DFT results

r2SCAN gives Ca3Bi2O7 in Cmc21 a formation enthalpy of -2.2 eV atom⁻¹. r²SCAN+rVV10 gives GaLi4Br5 in No. 156 a hull distance of 86 meV atom⁻¹, a cohesive energy of 3.13 eV atom⁻¹ and a ρ of 3.08 g/cc. r2SCAN predicts that Ta2LaGe2 in No. 139 has a stiffness coefficient c11 of 171 GPa, a stiffness coefficient c12 of 142 GPa, a stiffness coefficient c13 of 73.5 GPa, a stiffness coefficient c33 of 213 GPa, a stiffness coefficient c44 of 96.9 GPa and a stiffness coefficient c66 of 106 GPa. PET-OMat-S (machine-learned potential) predicts that Ta3Ba2O8 in No. 12 (remark: doubtful: it relaxed to a cell whose proportions differ from the given one's by over 8%) has a cell volume per atom of 16 Å^3/atom. r2SCAN gives Ga3Hf4 in No. 191 a Bader volume averaged over Hf sites of 18.0 Å^3 and a Bader volume averaged over Ga sites of 19.0 Å^3. r²SCAN with HSE06 band edges gives Mg vacancy in Mg2ZnSeS2 in Cmc21 (in the growth that favours it most) a ΔHf (EF = E_VBM + Eg/2) of 1.69 eV. r2SCAN predicts that YCuIn2 in I4/mmm has a stiffness coefficient c11 of 135 GPa, a stiffness coefficient c12 of 40.9 GPa, a stiffness coefficient c13 of 47.2 GPa, a stiffness coefficient c33 of 106 GPa, a stiffness coefficient c44 of 51.8 GPa and a stiffness coefficient c66 of 39.1 GPa. r²SCAN+rVV10 gives a tetragonal HfO2(101)/BiPO4(10-10) junction a minimum atom–atom distance between film and substrate of 2.04 Å. r²SCAN+rVV10 predicts that UO2Br2·3H2O in No. 14 has a hull distance of 0.0 meV atom⁻¹, a cohesive energy of 4.21 eV atom⁻¹, a ρ of 4.13 g/cc and a heat of formation with spin-orbit effects included of -1.558 eV atom⁻¹. In the lab, UO2Br2(H2O)3 (phase not stated) shows a formation enthalpy of -2058 kJ/mol (298.15 K, solution calorimetry). r2SCAN gives ordered ZrGa0.5Al1.5 in No. 166 a Bader volume averaged over Zr sites of 17.4 Å^3, a Bader volume averaged over Ga sites of 22.7 Å^3 and a Bader volume averaged over Al sites of 15.6 Å^3. r²SCAN+rVV10 predicts that V2Cs2As2S in No. 65 has a maximum magnetic moment on an individual atom of 1.76 μ_B, a saturation magnetic polarisation Js of 0.00 T, an abs((N_↑ − N_↓)/(N_↑ + N_↓)) at EF of 0.00 % and a min(E_non-FM) − EFM of -15 meV per magnetic atom. r2SCAN predicts that Cu2SrSi in No. 63 has an EFG tensor eigenvalue Vzz for Sr of -2.77 ×10²¹ V/m², a (Vxx − Vyy)/Vzz at the Sr site of 0.26, a Sr quadrupolar coupling magnitude of 20.4 MHz, a Sr NQR frequency ν_NQR (highest line) of 3.38 MHz, an EFG tensor eigenvalue Vzz for Si of 0.61 ×10²¹ V/m² and a (Vxx − Vyy)/Vzz at the Si site of 0.40. HSE06 gives C10H11NO4 in P-1 a calculated band gap Eg of 3.7 eV. r²SCAN+D3(BJ) predicts that Nb3Te5Se in No. 8 has a DOS within ~0.4 eV of EF of 0.743 states/eV per atom and an energy relative to the composition-weighted average of NbSe2 and NbTe2 in their R3m forms of 6.905 meV atom⁻¹. LDA gives Ga2In2Au7 in No. 12 a DOS within ~0.4 eV of EF of 0.279 states/eV per atom. r²SCAN+rVV10 with HSE06 band edges predicts that Bi(0001) on ZrSiO4(101) (zircon structure) has an n-type SBH of 3.35 eV. PBEsol gives Zn incorporated on the Co sublattice in Co3CrMg2S8 in No. 166 (1 in 6) (remark: not the ground state) a substitutional energy of 0.5 eV. r2SCAN predicts that stannite SnMnCu2S4 (at 300 K) has a cubic anharmonicity of the forces at classical thermal amplitudes as a percentage of the harmonic term of 22, a 4ph percentage of the scattering rate of heat-carrying modes of 23 and a wave-like tunneling share of κL in percent of 2. PBEsol+DMFT gives NbCa2N3 in No. 15 a largest local d moment surviving at long times in the paramagnet of 0.000 μ_B and a maximum equal-time d-shell moment of 1.577 μ_B. PBEsol gives corundum-type Ti2O3 in No. 167 a cell volume per atom of 10 Å^3/atom. In experiments on Ti2O3 (R-3c), the volume is 10.53 Å³/atom (diffraction). r²SCAN with HSE06 band edges gives F incorporated on the O sublattice in calcite-type ZnCO3 (in the growth that favours it most) a formation energy in the +1 charge state with the Fermi level at the valence band maximum of -1.05 eV, a formation energy in the 0 charge state with the Fermi level at the valence band maximum of 2.89 eV and a formation energy in the -1 charge state with the Fermi level at the valence band maximum of 7.14 eV. r2SCAN predicts that RhTi in No. 123 has a Ti 3d partial density of states at the Fermi level per eV per Ti atom of 1.49 and a Rh 4d partial density of states at the Fermi level per eV per Rh atom of 0.53. r²SCAN+rVV10 predicts that a Pt(111)/SiO2(101) (I-42d) junction has a minimum atom–atom distance between film and substrate of 2.12 Å. r2SCAN gives a dilute Sn solute in Mn2CoAl in F-43m (remark: it replaces Al) a solution energy E_sol at solute saturation of 0.82 eV and a solute-induced volume change of 10.1 Å³ per solute atom. r2SCAN gives InNiCu2S4 in No. 121 a maximum local spin magnetic moment μ_spin within a sphere of 1.26 μ_B. r2SCAN predicts that Zn2BeO3 in Imm2 has an αe of 1.13, a polaronic binding energy of a conduction electron of 92 meV, a m*_pol (electron) of 0.39 m0, a dimensionless Fröhlich hole–phonon coupling constant of 2.47, a polaron binding energy Ep (holes) of 207 meV and a hole effective mass including the polaron correction of 3.0 m0. r2SCAN predicts that the Fe 2p core level of Fe2CsS3 in No. 63 (reference: LaFePO, in space group 129) has an initial-state contribution to the core-level shift of 0.51 eV. r²SCAN+U shifted to the HSE06 gap predicts that Li3FeV(PO4)2F2 in P-1 has a calculated excess of the optical onset over the energy gap of 1.18 eV, an absorption threshold for vertical transitions at α = 10 μm⁻¹ of 5.87 eV, an α at 589 nm (direct transitions only) of 0.074 per μm and a maximum theoretical PV efficiency for a 0.5-micrometer-thick absorber (direct absorption only) of 2.8 %. r2SCAN predicts that LaY3Al2 in Pmc21 has a stiffness coefficient c11 of 86.9 GPa, a stiffness coefficient c12 of 52.0 GPa, a stiffness coefficient c13 of 30.4 GPa, a stiffness coefficient c22 of 81.2 GPa, a stiffness coefficient c23 of 29.0 GPa and a stiffness coefficient c33 of 75.6 GPa. r2SCAN predicts that the (100) surface of TaVMo4 in Cmmm has a surface energy γ of 3.0 J m⁻². r2SCAN gives CdBaPF in No. 129 a Bader volume averaged over Ba sites of 25.2 Å^3, a Bader volume averaged over Cd sites of 19.5 Å^3, a Bader volume averaged over P sites of 30.2 Å^3 and a Bader volume averaged over F sites of 15.1 Å^3. r2SCAN predicts that GdV6Sn6 in P6/mmm has a magnitude of ms(Gd) with SOC of 7.14 μ_B and a net spin magnetic moment including spin–orbit interaction of 4.96 μB per formula unit.